compound	space group	case	method	surface ionisation energy [eV]	experimental value
Sn3WO6(001) slab	C2/c, no. 15	terminated by O over Sn, from the bulk band edges	hybrid DFT (HSE06)	6.31	-
cinnabar (HgS)	P3_221, no. 154	(11-20)-oriented surface, terminated by S over 2 Hg, from the bulk band edges	r²SCAN+rVV10	6.28	HgS (phase not stated): surface ionisation energy 5.9 eV (photoelectric threshold)
Zn(N3)2(100) slab	C2, no. 5	terminated by N over N, N and Zn, from the bulk band edges	DFT (r2SCAN)	8.20	-
AuCrS2(01-15) slab	R-3m, no. 166	terminated by a half layer of Au over S, from the bulk band edges	hybrid DFT (HSE06)	6.01	-
Ba7SrTi8O24(100) slab	I4mm, no. 107	terminated by a half layer of Ti8O16 over Ba7SrO8, from the bulk band edges	DFT (r2SCAN)	5.51	-
Tl2HgSnSe4(110) slab	I-42m, no. 121	-	r²SCAN+rVV10	4.59	-
SrAl2As2O7(0001) slab	R-3, no. 148	-	DFT (r2SCAN)	4.81	-
ScBiSe3(010) slab	P2_1/m, no. 11	slab thickness = 3.9 Å	DFT (PBEsol)	5.64	-
Pb3CdSe4(01-18) slab	R-3m, no. 166	-	r²SCAN+rVV10	4.60	-
NaLi3BaB6O12(10-11) slab	R-3, no. 148	terminated by O over Li, B, O, O and 2 O, from the bulk band edges	DFT (r2SCAN)	6.97	-
beta-AgAlO2(010) slab	-	terminated by O over AgAl, from the bulk band edges	DFT (r2SCAN)	6.56	-
Na4Ga3Ge3O12Br(110) slab	P-43n, no. 218	terminated by a half layer of Na2O2Br over GaGe, from the bulk band edges	DFT (r2SCAN)	7.45	-
Hf2Pd2InSb(001) slab	I-42d, no. 122	terminated by Hf2InSb over 2 Pd, from the bulk band edges	DFT (r2SCAN)	4.29	-
K2NaTlF6(100) slab	Fm-3m, no. 225	terminated by a half layer of K2F2 over NaTlF4, from the bulk band edges	hybrid DFT (HSE06)	8.24	-
Ba4AsBr5(100) slab	Immm, no. 71	slab thickness = 9.7 Å	hybrid DFT (HSE06)	3.51	-
MnAu2GeS4(100) slab	I-4, no. 82	-	DFT (r2SCAN)	6.40	-
smithsonite (ZnCO3)	R-3c, no. 167	(10-17)-oriented surface, terminated by a half layer of ZnO2 over CO and ZnO2, from the bulk band edges	hybrid DFT (HSE06)	8.27	-
BaAu2(SO4)4(10-1) slab	C2/m, no. 12	terminated by 2 O over 2 O and S2O2, from the bulk band edges	DFT (r2SCAN)	8.30	-
MgNb2S4(001) slab	Pnnm, no. 58	slab thickness = 5.0 Å	r²SCAN+rVV10	4.61	-
Sb2Se3(100) slab	C2/m, no. 12	terminated by Se over Sb, from the bulk band edges	hybrid DFT (HSE06)	5.30	Sb2Se3 (orthorhombic, Pbnm setting, Pnma): surface ionisation energy 5.13 eV ((100) face, XPS valence band edge and secondary electron cut-off)
Mg4Te3S(100) slab	Pmn2_1, no. 31	terminated by Mg2TeS over Mg, from the bulk band edges	hybrid DFT (HSE06)	6.26	-
CaZr(AsO4)2(332) slab	I-4m2, no. 119	terminated by O over O and 2 O, from the bulk band edges	hybrid DFT (HSE06)	8.33	-
vivianite (Fe3(PO4)2·8H2O)	-	(20-1)-oriented surface, terminated by 2 H over 2 O, 2 H, 2 O and P, from the bulk band edges	r²SCAN+U+rVV10	4.56	-
LaPO4(001) slab	P2_1/c, no. 14	terminated by a half layer of O over La, from the bulk band edges	DFT (r2SCAN)	7.66	-